Computed values

We ran a hybrid's calculation of manganese's light (HSE06 ΔSCF on r²SCAN+U's structure, scaled to measurement) on orthorhombic calcium zirconium trioxide (Pnma, no. 62) and found that its energy of Mn²⁺'s emission is 1.889 eV.